Simulation summary

[r2SCAN] monoclinic MgZnGaPN4 (space group Pc, #7): cell volume per atom = 10.8 Å³/atom
[PBEsol] chalcopyrite CdGeP2 (space group I-42d, #122), ε_[001] = -0.5%, uniaxial: cell volume per atom = 22.1 Å³/atom; vs lab value: unstrained CdGeP2 (I-42d): volume 22.15 Å³/atom (diffraction)